Simulation summary

We ran r²SCAN on α-YAl3 and found that its formation enthalpy is -0.47 eV atom⁻¹. When YAl3 (P63/mmc) is measured, the formation enthalpy is -186 kJ/mol (at 298 K, by high-temperature Calvet calorimetry).